1. Sc₃Ga₂Al₃N₈ in P3m1, Fe_Ga center (site 2 of 2), substitution level 1/6: PBEsol net spin moment of the cell 5 μB, largest spin moment on one atom 3.579 μB
2. AgCuAl₂O₄ in P6̄m2: r2SCAN lowest optical phonon at the zone centre (negative if imaginary) 63.94 cm⁻¹, mean electronic relative permittivity 5.298, long-wavelength refractive index (mean over directions) 2.302, birefringence (extraordinary less ordinary index) -0.216
3. Rb₂CaNpO₆ in Fm3̄m: r2SCAN sizes of spin moments (with spin-orbit coupling, O) 0.10 μB, net spin moment (with spin-orbit coupling) 0.74 μB per formula unit
4. La₄Mn₃TiO₁₂ in P1̄: r2SCAN+U energy above hull 0.0 meV/atom, density 6.36 g/cm³
5. Y₃SnTe₂ in Immm: r2SCAN+rVV10 nearest neighbours (Y–Sn) 3.02 Å, nearest neighbours (Y–Te) 3.08 Å
6. LiH₂SeI in Pmma: r2SCAN+rVV10 electron mass (along c) 0.23 m_e, electron mass (along b) 0.57 m_e, electron mass (along a) 2.0 m_e
7. MnNi₆Zn in P4/mmm, Al_Zn center, substitution level 1/4: PBEsol+DMFT largest lasting moment of a d shell in the paramagnet 3.254 μB, largest instantaneous moment of a d shell 3.484 μB
8. GaAlSb2 in P-4m2: HSE06 calculated band gap 1.10 eV
9. Hf₈Co₃Pd in C222: r2SCAN field gradient Vzz (Pd) -5.48 ×10²¹ V/m², field gradient's asymmetry (Pd) 0.48, quadrupole coupling size (Pd) 87.5 MHz, highest NQR line (Pd) 25.2 MHz
10. Na₂In₂S₃ in C2/m: r2SCAN hole mass (at 4° from the normal to the ab plane) 0.31 m_e, hole mass (along b) 3.2 m_e, hole mass (at 4° from a) 3.3 m_e
11. half-Heusler TaIrSn: r2SCAN calculated band gap 1.18 eV; vs experimental value: optical gap = 2.4 eV (diffuse reflectance)
12. RuV₂O₆ in Pc: r2SCAN+U (remark: the magnetic order is undecided) largest atomic moment 0.93 μB, magnetisation 0.26 T
13. Na₇SbO₆ in R3: r2SCAN lowest optical phonon at the zone centre (negative if imaginary) 75.37 cm⁻¹, mean electronic relative permittivity 2.898, long-wavelength refractive index (mean over directions) 1.702, birefringence (extraordinary less ordinary index) -0.011
14. BeGeSb₂ in I4̄2d: LC-ωPBE+SOC calculated smallest direct gap 4.677 eV
15. Sr₃Fe₂O₅ in Immm, 600 K: r2SCAN+U lattice thermal conductivity 2.9 W/(m K), isotopically pure lattice thermal conductivity 2.9 W/(m K), lattice thermal conductivity in 100 nm grains 2.4 W/(m K), lattice thermal diffusivity 1.1 mm²/s, isochoric heat capacity 2.73 MJ/(m³ K), heat capacity weighted anharmonic linewidth percent of frequency 6.8
16. YPd₂Al in P6₃/mmc: HSE06 lowest optical phonon at the zone centre (negative if imaginary) 73.37 cm⁻¹